Calculated properties

r2SCAN gives NaCl-type SSr a cell volume per atom of 27.6 Å³ per atom. In the lab, SSr (Fm-3m) shows a volume of 27.14 Å³/atom (diffraction).

r2SCAN predicts that magnesium nickel phosphide (Mg₂Ni₁₂P₇) (P6̄) has a cell volume per atom of 11.8 Å³ per atom.